formula	symmetry	case	method	remark	result	measured
BaPbTeO6	#149	-	HSE	-	computed minimum direct energy gap 3.499 eV	-
Sr2IrAgAl4	#38	-	r²SCAN	metallic, and in good metals electrons carry most of the heat	bulk/shear modulus ratio 1.59; compressional wave velocity 4.36 km/s; shear sound velocity 2.55 km/s; average sound velocity 2.83 km/s; θ_Debye 297 K; κph,min 0.65 W/m-K	-
β-NaFeO2-type magnesium silicon nitride	-	+0.8% axial strain in the [001] direction	DD-RSH-CAM	-	computed bandgap energy 6.38 eV	unstrained MgSiN2 (wurtzite-type superstructure, orthorhombic, Pna21): band gap = 5.6 eV (powder, X-ray absorption and emission spectroscopy)
YPtIn5	#123	-	r²SCAN	-	CIELAB lightness L* 83; CIE 1976 a* coordinate -3; yellowness (b*) 3; colour coordinate C* (CIELAB) 4	-
SnSi2Ge3	#8	+1% (001) biaxial strain	PET-OMAD-S (machine-learned potential)	-	elastic strain energy 1.691 meV per atom; direction-averaged in-plane stress σip (positive for tension) 1.134 GPa	-
LiThPt2Ga2	#164	-	r²SCAN	-	Fermi-level density of states 0.50 per eV per atom	-
TlCaBr3	Cmcm	-	HSE	-	computed bandgap energy 4.52 eV	-
Co4GaGe3	#146	-	r²SCAN	-	unsigned quadrupole coupling constant (QCC) of Ge 36.3 MHz; highest pure quadrupole resonance frequency of germanium 6.04 MHz	-
LaAuBi2	#129	-	r²SCAN+rVV10	-	formation energy -0.73 eV per atom	-
cesium hexachlorocerate(IV)	#164	for T = 300 K	r²SCAN+rVV10	-	frequency at 50% cumulative lattice thermal conductivity for 100 nm grains 35 cm^-1; frequency at 90% cumulative lattice thermal conductivity for 100 nm grains 248 cm^-1	-
C15H12AuNO2	#2	-	HSE	-	computed bandgap energy 3.25 eV	-
YCuGa3	I-4m2	-	r²SCAN	-	CIELAB lightness L* 78; CIE 1976 a* coordinate 1; yellowness (b*) 0.00; colour coordinate C* (CIELAB) 1	-
Sc5PdGa2	#140	-	r²SCAN	-	Ga 4p orbital occupancy per atom 2.8; EF-referenced center of mass of the occupied Ga 4p partial DOS -2.04 eV	-
IrGeP	Pmn21	-	HSE06 with spin–orbit coupling	-	intrinsic c-axis conductivity normalised by the relaxation time τ at 300 K 0.00030 ×10¹⁸ per Ω m s; intrinsic c-axis conductivity normalised by the relaxation time τ at 600 K 0.075 ×10¹⁸ per Ω m s; intrinsic c-axis conductivity normalised by the relaxation time τ at 900 K 0.70 ×10¹⁸ per Ω m s	-
Mg4SiGe3N8	#81	-	PET-OMAD-S (machine-learned potential)	without LO-TO splitting	top zone-centre optical mode 836 cm^-1	-
arsenopyrite-type RuSbTe	-	-	r²SCAN with spin–orbit coupling	The undoped crystal's own electrons and holes change the coefficient by 10 μV/K or more up to 10¹⁸ per cm³ at 600 K and up to 10¹⁹ at 900 K, and the second set's often at heavier doping and lower temperature too. Those values hang on the gap, and on giving electrons and holes the same relaxation time. r2SCAN usually makes a gap too narrow. HSE06 gives these bands a gap of 1.05 eV	undoped Seebeck coefficient at 600 K 184 uV/K; undoped Seebeck coefficient at 900 K 92 uV/K	-